tetragonal TaCo2Ni (P4/mmm) by MACE-MPA-0 (machine-learned potential) -> bulk modulus 254 GPa
triclinic Rb3GaF6 (P-1) by r2SCAN -> bulk modulus 39 GPa
trigonal Mg2CdHgSe4(11-20) (P3m1), 4.3-Å-thick slab by HSEsol -> surface ionization energy 6.56 eV
orthorhombic NaMnVO4 (Cmcm) by r2SCAN+U -> formation energy -2.32 eV per atom
rhombohedral Bi2Ge3Te6 (R-3m) by r2SCAN+D4 -> formation energy -0.12 eV per atom [experiment: formation enthalpy = -234 kJ/mol, or -0.22 eV/atom]
rhombohedral In2Al5Sb4As3 (R3m) by LDA -> mean electron effective mass 0.05 electron masses
tetragonal CrNi6Ir (I4/mmm) by r2SCAN + spin-orbit coupling -> magnetic anisotropy constant 3.20 MJ/m³, spin magnetisation 0.15 T
InxAl1−xAs (x = 0.4375)/InP interface, (110) orientation, at the in-plane lattice constant of InP by HSE06 + spin-orbit coupling -> electron barrier from the first layer into the second -0.287 eV, hole barrier from the first layer into the second 0.174 eV, theoretical first layer's gap 1.497 eV, theoretical second layer's gap 1.384 eV
monoclinic Sb4O5Br2 (P21/c) by DD-r2SCANH with spin-orbit coupling -> excess of the least direct gap over the band gap by DD-r2SCANH 0.54 eV
Cu2FeSbO6 (P1) by r2SCAN+U -> Curie Weiss temperature -62 K
D03 Fe3Ga (Fm-3m), Si substituting for Fe (next to 8 Fe), 16.7% Si by PBEsol -> density of states within about 0.4 eV of the Fermi level 0.871 states/eV per atom, spin polarisation near the Fermi level 21.17 %, net spin moment of the cell 2.622 μB, largest spin moment on one atom 2.283 μB
triclinic Sr4Y3F17 (P1) by r2SCAN -> mean Bader charge (Sr) 1.74 e, mean Bader charge (Y) 2.41 e, mean Bader charge (F) -0.83 e
Ca2BiFeO6 (C2/m) by r2SCAN+U shifted to the HSE06 gap -> theoretical onset above band gap 0.42 eV, onset of direct absorption at 10 per μm 3.15 eV, direct absorption at 589 nm 0.00 per μm, efficiency of an ideal solar cell 0.5 μm thick by direct absorption 9.5 %
orthorhombic CsSmCdSe3 (Cmcm) by r2SCAN+rVV10 -> shear modulus 17.2 GPa, Young's modulus 42.4 GPa, Poisson ratio 0.23, density 5.50 g/cm³, hydrostatic bulk modulus 24.8 GPa, universal anisotropy index 1.1 [experiment: density = 5.529 g/cm³ (orthorhombic, 153 K, calculated from X-ray cell)]
monoclinic Al(HPO4)(H2PO4)·H2O (P21/c) by r2SCAN+rVV10 -> nearest neighbours (H–O) 0.98 Å, nearest neighbours (P–O) 1.50 Å, nearest neighbours (Al–O) 1.84 Å
TeO2 (P-421m) by r2SCAN+D4 -> volume 17.1 Å³ per atom [experiment: TeO2 (P41212): volume = 14.66 Å³/atom (diffraction)]
monoclinic Mg2ScTaN4 (P2/m) by r2SCAN -> gap slope with pressure -7.3 meV/GPa, theoretical gap slope with log volume 1.46 eV, theoretical least direct gap slope with log volume 1.46 eV, hydrostatic bulk modulus 201 GPa
Mg4AuSn (R-3m) by r2SCAN (remark: metallic, and in good metals electrons carry most of the heat) -> bulk over shear modulus 2.38, longitudinal sound speed 4.08 km/s, transverse sound speed 2.12 km/s, mean sound speed 2.37 km/s, Debye temperature 246 K, minimum lattice thermal conductivity 0.56 W/(m K)
rhombohedral MnSnS2 (R-3m) by r2SCAN -> nearest neighbours (Mn–S) 2.40 Å, nearest neighbours (Sn–S) 2.77 Å
trigonal HfV2Rh9 (P-3m1), +0.8% isotropic strain within the (0001) plane by r2SCAN -> lowest optical phonon at the zone centre (negative if imaginary) 85.26 cm⁻¹
tetragonal Sr2Cu4AsSb3 (P-4m2) by HSEsol -> density of states within about 0.4 eV of the Fermi level 0.251 states/eV per atom
triclinic Pt6Cu5 (P-1) by r2SCAN -> states at the Fermi level per eV per atom of its element (Pt 5d) 0.92, states at the Fermi level per eV per atom of its element (Cu 3d) 0.29
tetragonal RbNiPS4 (I4/mcm) by HSE06 -> theoretical least direct gap 3.04 eV, theoretical band gap with spin-orbit coupling 2.88 eV
tetragonal Rh4CuZn5 (P4/mmm) by r2SCAN -> plasma frequency 5.83 eV, rms Fermi velocity 6.87 ×10⁵ m/s, resistivity times mean free path 10.5 ×10⁻¹⁶ Ω m², lowest plasma frequency 4.72 eV, highest plasma frequency 6.31 eV, resistivity times mean free path along best axis 8.62 ×10⁻¹⁶ Ω m²
hexagonal NbFe6Ge6(0001) (P6/mmm), outermost layer half a plane of Ge, subsurface Ge by r2SCAN -> surface energy 1.23 J/m²
trigonal Cr2WMoN4 (P3m1) by PET-OMAD-S (machine-learned potential) -> shear modulus (Hill average) 205.5 GPa, Young's modulus (Hill average) 513.0 GPa, elastic constant C11 573.9 GPa, elastic constant C12 203.3 GPa, elastic constant C13 198.6 GPa, elastic constant C33 726.8 GPa
tetragonal strontium titanium oxide (SrTiO3) (P4mm), N-for-O substitution, Wyckoff position 1b at (0.5, 0.5, 0.02) by r2SCAN with HSE06 band edges (remark: further charges may be stable; By its imaginary polar vibration the perfect crystal would distort at 0 K, and these numbers are for the undistorted form) -> transition level above valence band (+3/+2) 1.01 eV, transition level below conduction band (+3/+2) 2.35 eV, transition level above valence band (+2/-1) 1.39 eV, transition level below conduction band (+2/-1) 1.96 eV
orthorhombic Sr2Sn(100) on monoclinic Ta2O5(100) by r2SCAN+rVV10 -> work of separation 1.02 J/m², shortest distance across 2.46 Å, interface dipole -2.00 eV
triclinic C13H12Cl2N2OZn (P-1) by r2SCAN+rVV10 -> mean Bader basin volume (N) 13.3 Å³, mean Bader basin volume (H) 6.6 Å³, mean Bader basin volume (Zn) 11.9 Å³, mean Bader basin volume (C) 10.2 Å³, mean Bader basin volume (O) 14.5 Å³, mean Bader basin volume (Cl) 33.7 Å³
rhombohedral ordered Sn0.25Ge0.75Te (R3m), n-type carriers by r2SCAN + spin-orbit coupling (remark: The undoped crystal's own electrons and holes change the coefficient by 10 μV/K or more up to 10¹⁸ per cm³ at 300 K, up to 10¹⁹ at 600 K and up to 10²⁰ at 900 K, and the second set's often at heavier doping and lower temperature too. Those values, of which some even have their sign reversed, hang on the gap, and on giving electrons and holes the same relaxation time. r2SCAN usually makes a gap too narrow. HSE06 gives these bands a gap of 0.17 eV) -> Seebeck coefficient at 900 K (doping 1e+18 per cm³) 29 μV/K, Seebeck coefficient at 900 K (doping 1e+19 per cm³) -66 μV/K, Seebeck coefficient at 900 K (doping 1e+20 per cm³) -245 μV/K, Seebeck coefficient at 900 K (doping 1e+21 per cm³) -156 μV/K
orthorhombic Fe5Ni (Cmmm) by r2SCAN -> magnetisation 2.44 T, spin polarisation at Fermi level -48 %
triclinic MgNbSe3 (P-1) by r2SCAN+rVV10 -> volume 22.4 Å³ per atom